Calculated properties

We ran a learned potential, on a structure that the potential relaxed and DFT didn't on RbPtTl (space group P4/nmm, tetragonal) and found that its equilibrium volume V0 from ML force field relaxation only (no DFT relaxation) is 33.63 Å³/atom, its MLFF formation energy E_form of the MLFF-optimised structure without DFT re-optimisation is -0.056 eV/atom and its energy relative to competing phases from a machine-learning potential, on a geometry optimized with the potential but not with DFT is 72 meV atom⁻¹.
When rock-salt titanium carbide is calculated with DFT-PBE, the electronic DOS in a window of about ±0.2 eV centered on the Fermi energy is 0.151 states/eV per atom, the average electron speed at the Fermi level is 5.674 10⁵ m/s, the GH is 180.3 GPa, the Young's modulus (Voigt–Reuss–Hill average) is 436.3 GPa, the C11 is 513.1 GPa and the C12 is 119.1 GPa. Experiment gives it a shear modulus of 188 GPa (isotropic average), a Young's modulus of 430 GPa (whisker), a C11 of 500 GPa (cubic, single crystal, 298 K) and a C12 of 113 GPa.
When alpha-hafnium (+1.5% shear strain between [0001] and [11-20]) is calculated with DFT-PBEsol, the electron-phonon coupling constant λ is 0.414 and the average distance an electron travels between collisions at 300 K is 4.914 nm. In experiments on unstrained Hf (P63/mmc), the electron–phonon coupling constant is 0.34 (empirical, from tunnelling, Tc and specific heat).
We ran DFT (r2SCAN) on GaPN2 (space group I-42d, tetragonal) and found that its volume per atom is 12.0 Å³/atom.
We ran HSE06@PBE on PtS (space group P42/mmc) (+3% uniaxial strain along [001]) and found that its calculated lowest direct bandgap is 1.342 eV. As measured, unstrained PtS (P42/mmc) has an optical gap of 0.8 eV (298 K).
When BaZr(AsO4)2 (space group C2/m) is calculated with hybrid DFT (HSE06), the calculated minimum direct band gap is 5.74 eV.
We ran PBE+D3(BJ) on an ultrathin sheet of Ga2TeSe (space group P-3m1, trigonal) (1 layer) and found that its energy of cleavage is 0.31 J/m^2.
We ran r2SCANh on CsInO2 (space group R-3m) and found that its magnetization M is 0.00 μ_B/atom.
We ran DFT (r2SCAN) on lutetium carbodiimide (space group R32, rhombohedral) and found that its magnetization M is 0.00 μ_B/atom.
When Ca2Ir2Ge (space group C2/c, monoclinic) is calculated with DFT (r2SCAN), the calculated density is 8.60 g/cm3, the atomization energy per atom is 5.17 eV/atom and the D(EF) is 0.18 per eV per atom.
We ran DFT (r2SCAN) on MgAu (space group P4/nmm) and found that its product of resistivity and electron mean free path in the ab plane is 9.113 10⁻¹⁶ Ω m² and its bulk resistivity × MFP, c direction is 11.22 10⁻¹⁶ Ω m².
We ran optB86b-vdW on lutetium(III) selenide (space group C2/m, monoclinic) and found that its volume per atom is 26.4 Å³/atom.
When NaSrNiGa (space group Cmcm) is calculated with DFT (r2SCAN), the flat-surface solar absorptance is 36 %, the plasmonic quality factor −ε1/ε2 at 633 nm is 0.70, the reflectance at 633 nm is 57 %, the T_vis (daylight, 10 nm thick film) is 53 %, the polarised reflectance contrast ΔR at 633 nm is 7 points and the mean interband contribution to Im ε between 800 and 2500 nm is 23.8.
We ran DFT-PBE on ZrNi2ZnSb2 (space group P-4m2) and found that its calculated density is 7.64 g/cm3, its formation energy ΔEcp relative to the most competing phases is -2 meV atom⁻¹, its atomization energy per atom is 4.17 eV/atom and its D(EF) is 0.13 per eV per atom.
We ran PBEsol, harmonic on NdAu2Si2 (space group I4/mmm) and found that its ω_max (PBEsol phonons) is 445 1/cm, its largest imaginary phonon frequency from PBEsol (shown as negative, 0 if none) is 0 1/cm, its lowest Γ-point optical phonon frequency (PBEsol, negative if imaginary) is 62 1/cm, its mean vibration frequency ⟨ω⟩ of gold atoms with the PBEsol functional is 79 1/cm, its single-axis r.m.s. vibration amplitude of gold at 298 K calculated with the PBEsol functional is 0.093 angstrom and its single-axis r.m.s. vibration amplitude of gold at 0 K calculated with the PBEsol functional is 0.0354 angstrom.
When NiIr3 (space group P4/mmm) is calculated with WC, the electronic DOS in a window of about ±0.2 eV centered on the Fermi energy is 1.108 states/eV per atom and the average electron speed at the Fermi level is 4.106 10⁵ m/s.
We ran DFT (r2SCAN) on SrU2O6 (space group Immm, orthorhombic) and found that its volume per atom is 13.4 Å³/atom.
We ran DFT (r2SCAN) on Gd2PtSb2 (space group P6_3mc, hexagonal) and found that its formation enthalpy is -1.26 eV/atom.
When InTeBr (space group P2_1/c, monoclinic) is calculated with G0W0 with spin-orbit coupling, the calculated band gap Eg is 2.80 eV.
When BGa2AlN4 (space group P-42m, tetragonal) is calculated with PET-OMat-S (machine-learned potential), the lowest zone-center optical phonon frequency (negative if imaginary) is 192.4 1/cm, the κl,avg (300 K) is 69.04 W/m·K, the κL (⊥ c, 300 K) is 74.46 W/m·K, the κL,c(300 K) is 58.21 W/m·K and the orientation-averaged phonon thermal conductivity at 300 K for isotopically pure material is 74.12 W/m·K.
We ran hybrid DFT (HSE06) on NaBiTe2 (space group R-3m, rhombohedral) and found that its calculated minimum direct band gap is 1.88 eV.
When Na2ZnGeO4 (space group Pc) is calculated with hybrid DFT (HSE06), the calculated minimum direct band gap is 4.62 eV.
We ran r2SCAN on zinc-doped GaSb with a dopant concentration of 10^19.51 cm⁻³, annealed at 400 °C after growth at 400 °C, an anion share of 0.73 and a hydrogen partial pressure of 10^−1 bar and found that its log10 hole carrier concentration (cm-3) is 19.51, its EA − EV is 0.0106 eV, its base-10 logarithm of the equilibrium solubility in cm⁻³ is 20.63 and its supersaturation (μ − μ_sat) is -0.566 eV.
When zinc-blende ZnS (+3% biaxial strain in the (001) plane) is calculated with DFT (LDA), the volume per atom is 18.9 Å³/atom. When unstrained ZnS (F-43m) is measured, the volume is 19.09 Å³/atom (diffraction).
We ran DFT-PBEsol on NbVB (space group P3m1, trigonal) (on the lattice of NbVC) and found that its electronic DOS in a window of about ±0.2 eV centered on the Fermi energy is 0.676 states/eV per atom, its average electron speed at the Fermi level is 3.610 10⁵ m/s, its directionally averaged bare plasma frequency is 4.677 eV, its ab-plane unscreened plasma frequency is 5.166 eV, its ħω_p,c is 3.500 eV and its mean ρ0 × λ over crystal directions is 8.963 10⁻¹⁶ Ω m².
We ran r2SCAN+rVV10 on ThPd2 (space group I4/mmm, tetragonal) and found that its calculated band gap Eg is 0.00 eV.
When V4W3Ir5 (space group P4/mmm, tetragonal) is calculated with DFT (r2SCAN), the maximum on-site magnetic moment is 0.71 μB, the Js is 0.20 T, the absolute value of the spin polarization at EF is 9 % and the energy change from FM to the most stable non-FM ordering is 1 meV per magnetic atom.
We ran DFT-PBEsol on the HKMG stack (NbN metal, 1.8 nm HfO2 high-k, 1 nm SiO2 IL) with 1 Mg at the cap plane, 2 N at the O plane and 2 atom(s) missing from the second plane and found that its ideal work of adhesion is 5.33 J/m^2.
When Cs5GdTe4 (space group P-4m2, tetragonal) is calculated with DFT-PBE, the calculated density is 3.58 g/cm3, the formation energy ΔEcp relative to the most competing phases is 63 meV atom⁻¹ and the atomization energy per atom is 2.82 eV/atom.
We ran DFT (r2SCAN) on CoMnN2 (space group R3m, rhombohedral) and found that its magnetization M is 0.00 μ_B/atom.
We ran r2SCAN+rVV10 on CuAuIn2Se4 (space group P-42m, tetragonal) and found that its magnetization M is 0.00 μ_B/atom.
We ran DFT (r2SCAN) on HfOCl2F (space group P4_2/mmc, tetragonal) and found that its calculated band gap Eg is 0.15 eV.